Reported measurements

compound, source, unit cell volume
"VCr2C2 (Cmcm, Z = 4, diffraction)", experimental, "185.4 Å³, or 9.27 Å³ per atom"
"Ba3P14 (P21/c, 34 atoms per cell, diffraction)", experimental, "847.8 Å³, or 24.94 Å³ per atom"
"NiS (millerite, R3m, hexagonal axes, Z = 9)", experimental, "252.4 Å³, or 14.02 Å³ per atom"
"Na2Sn(OH)6 (Na2Sn(OH)6 type, R-3, hexagonal axes, 45 atoms per cell)", experimental, "436.8 Å³, or 9.71 Å³ per atom"
"CdS (F-43m, 8 atoms per cell, X-ray diffraction)", experimental, "198.4 Å³, or 24.79 Å³ per atom"
"La2SeO2 (P-3m1, Z = 1, diffraction)", experimental, "102.2 Å³, or 20.44 Å³ per atom"
"LaIrSi3 (I4mm, Z = 2)", experimental, "180.4 Å³, or 18.04 Å³ per atom"
"BaCa2Si3O9 (P-1, Z = 2, diffraction)", experimental, "396 Å³, or 13.20 Å³ per atom"
"Y2Mo2O7 (pyrochlore, Fd-3m, Z = 8, polycrystal, approximate)", experimental, "1061 Å³, or 12.06 Å³ per atom"
"NH15MgC2O11S (P-1, 62 atoms per cell, 293 K, diffraction)", experimental, "534.4 Å³, or 8.62 Å³ per atom"
"Tm2Zn17 (R-3m, hexagonal axes, 57 atoms per cell, diffraction)", experimental, "906.8 Å³, or 15.91 Å³ per atom"
"NaTaO3 (tetragonal perovskite, P4/mbm, Z = 2, powder, sol-gel, 50 nm crystallites, X-ray diffraction)", experimental, "117.8 Å³, or 11.78 Å³ per atom"